According to r2SCAN+rVV10 with independent particles and HSE06's gap, where absorption reaches 1 per μm, ordered In$_{0.25}$Ga$_{0.75}$Se$_{0.25}$S$_{0.75}$ (R3m) has an optical absorption edge taken at α = 1 μm⁻¹ of 2.15 eV.
According to hybrid DFT (HSE06), TlLuF6 (P-6) has a calculated band-gap energy of 5.21 eV.
As measured, Ti (Im-3m) has a volume of 17.68 Å³/atom (298 K, diffraction). According to PET-OMat-S (machine-learned potential), Ti (Im-3m) has a volume per atom of 17.2 Å3/atom.
At the r2SCAN+rVV10 level, TiTa$_{8}$Te (P4/nmm) shows a total magnetic moment per atom of 0.00 Bohr magnetons per atom.
At the PBE+D3(BJ) level, a two-dimensional crystal of SbVS$_{4}$ (P2/m) (1-layer) (remark: doubtful) shows an energy of cleavage of 0.44 J/m2.
According to DFT (r2SCAN), Cs4K12Ba (P-6m2) has a ρ of 1.25 g cm⁻³ and a cohesion energy of 0.81 eV atom⁻¹.
At the r2SCAN+rVV10 level, ThAsTe (I4/mmm) shows a formation energy of -1.38 eV atom⁻¹.
According to MS2, ordered Cs$_{0.5}$Na$_{0.5}$I (P4/mmm) (remark: doubtful: it includes the strain energy of another functional's geometry) has an enthalpy of mixing ΔH$_{mix}$ from the Fm-3m end members NaI and CsI of 129.5 meV atom⁻¹.
As measured, PbS (Fm-3m) has a surface ionisation energy of 5 eV (photoemission threshold). At the DFT-PBEsol level, the (110) surface of galena (PbS) (Fm-3m) (12.5 Å film) shows a VBM depth below vacuum of 4.51 eV.
According to r2SCAN+rVV10, ZnSe (P6$_{3}$/mmc) (remark: doubtful) has an average DOS within approximately ±0.2 eV of the Fermi level of 0.033 states/eV per atom.
Experimentally, unstrained InP (F-43m) has a hole mass of 0.4 m_e (averaged). At the GLLB-SC level, zincblende InP (F-43m) ((001) in-plane biaxial strain of +1.5%, no out-of-plane cell relaxation) shows a hole conductivity effective mass (directional harmonic mean) of 0.159 mₑ.
According to DFT (r2SCAN), EuRh$_{2}$Cd$_{2}$ (I4/mmm) has a ρ of 9.12 g cm⁻³, a cohesion energy of 3.30 eV atom⁻¹ and an electronic density of states at the Fermi level N(E$_{F}$) of 1.04 per eV per atom.
According to optB88-vdW, B2 YZn (Pm-3m) (remark: without LO-TO splitting) has a highest phonon wavenumber at q = 0 (without LO–TO splitting) of 139 cm^-1.
At the r2SCAN+rVV10 level, ThCu$_{2}$P$_{2}$ (P-3m1) shows a ρ of 7.82 g cm⁻³, an energy above the convex hull of competing phases of 37 meV atom⁻¹ and a cohesion energy of 5.21 eV atom⁻¹.
At the DFT (r2SCAN) level, Ac$_{2}$NiPd (C2/m) shows a volume per atom of 26.8 Å3/atom.
According to DFT-PBEsol, B2 ScAg (Pm-3m) (remark: doubtful) has an average Fermi velocity of 4.494 10⁵ m/s.
At the DFT-PBEsol level, ordered Sc$_{0.5}$Al$_{0.5}$N (P3m1) ((0001)-plane biaxial strain: -1.5%) shows a strain along the (0001) plane normal of 2.094 %.
According to DFT-PBE, CdO (Fm-3m) (-1.5% biaxial strain in the (111) plane) (remark: doubtful) has an average DOS within approximately ±0.2 eV of the Fermi level of 0.037 states/eV per atom.
According to DFT (r2SCAN), ordered Hf$_{0.5}$Ti$_{0.5}$S$_{2}$ (Cmmm) has a calculated electronic gap between occupied and empty levels of 0.169 eV.
According to hybrid DFT (HSE06), AgMgScBr6 (P312) has a calculated band-gap energy of 3.68 eV.
According to DFT-PBEsol, rocksalt ScS ((111)-plane biaxial strain: +1%) has an in-plane ρλ product of 8.693 10⁻¹⁶ Ω m², a bulk resistivity × MFP, c direction of 8.630 10⁻¹⁶ Ω m², a strain-induced change in total energy of 1.755 meV atom⁻¹ and a mean biaxial stress (tension positive) of 1.559 GPa.
According to DFT (r2SCAN), ThPdSn (P6$_{3}$mc) has a ρ of 9.98 g cm⁻³, an energy above the convex hull of competing phases of 44 meV atom⁻¹ and a cohesion energy of 5.34 eV atom⁻¹.
At the DFT (LDA) level, SrAl$_{2}$ (Fd-3m) (with the lattice vectors of SrRh$_{2}$) shows an average DOS within approximately ±0.2 eV of the Fermi level of 0.458 states/eV per atom.
According to r2SCAN+rVV10, MgSiTe5 (I-4) has a formation energy of -0.30 eV atom⁻¹.